tetragonal CoZnGa2 intermetallic (No. 136) / PBE / ρ_calc: 6.98 g/cm^3 / energy relative to the most stable decomposition products: -17 meV atom⁻¹ / E_coh: 3.08 eV/atom / total DOS at the Fermi energy: 0.27 per eV per atom
Pd4Si3Ge (Pm) / PBE (remark: doubtful: it includes the strain energy of another functional's geometry) / mixing enthalpy with respect to Pnma PdGe and Pnma PdSi: 5.786 meV atom⁻¹
monoclinic lithium bismuth oxide (Li11BiO8) (No. 12) / r²SCAN / ρ_calc: 3.81 g/cm^3 / energy relative to the most stable decomposition products: 11 meV atom⁻¹ / E_coh: 3.98 eV/atom
BaS2 (C2/c) / r²SCAN / ρ_calc: 3.74 g/cm^3 / energy relative to the most stable decomposition products: -9 meV atom⁻¹ / E_coh: 4.31 eV/atom; vs experimental value: density 3.84 g/cm³ (YbS2 type, single crystal, X-ray density, X-ray diffraction)
monoclinic sodium vanadium fluoride (NaV2F6) (No. 7) / r²SCAN+U / ρ_calc: 3.37 g/cm^3 / energy relative to the most stable decomposition products: 24 meV atom⁻¹
anatase (O2Ti), under biaxial strain of +2% in the (001) plane / r²SCAN / directional harmonic mean hole mass ⟨1/mh*⟩⁻¹: 1.430 m0 / strain energy: 8.632 meV atom⁻¹ / average in-plane normal stress (+ tensile, − compressive): 6.098 GPa; vs experimental value: unstrained O2Ti (anatase, I41/amd): hole mass 0.8 m_e
KNi2Se3 (R-3m) / r²SCAN / static dielectric constant κ: 15.7
triclinic beryllium aluminum sulfide (Be2Al2S5) (No. 1) / r²SCAN / ρ_calc: 2.35 g/cm^3 / energy relative to the most stable decomposition products: 30 meV atom⁻¹ / E_coh: 4.50 eV/atom
orthorhombic hafnium manganese phosphide (HfMnP) (No. 62) / r²SCAN / anisotropy field μ0H_A (self-consistent r2SCAN): 1.9 T / hardness parameter κ from self-consistent r2SCAN calculations: 1.30 / theoretical maximum BH product from self-consistent r2SCAN calculations: 63 kJ/m³ / magnetisation μ_0M computed with the r²SCAN functional: 0.56 T
orthorhombic niobium rhenium silicide (NbReSi) (No. 62) / r²SCAN / ΔHf: -0.47 eV/atom
Janus SSeSn, two-dimensional (2D) nanosheet, 1 layer thick / PBE0@PBE / theoretical bandgap: 2.32 eV; vs experimental value: SSeSn (alloy, P-3m1): band gap 1.59 eV (nanostructure, diffuse reflectance)
tetragonal Ge2Si (No. 141), under biaxial strain of +1% in the (001) plane / PBE / strain energy: 1.861 meV atom⁻¹ / average in-plane normal stress (+ tensile, − compressive): 1.294 GPa
rhombohedral BrF6Rb (No. 166) / r²SCAN / ρ_calc: 3.50 g/cm^3
tetragonal RhPtTi2 intermetallic (No. 123) / PBEsol / lowest ω_opt(Γ) (< 0 if imaginary): 112.0 cm-1
hexagonal rubidium scandium oxide (RbScO2) (No. 194) / r²SCAN+rVV10 / ρ_calc: 4.67 g/cm^3 / E_coh: 5.69 eV/atom
NbO2(ClO2) (C2) / r²SCAN, of the electrons alone, at long wavelengths / Δn: 0.216 / optical refractive index: 2.134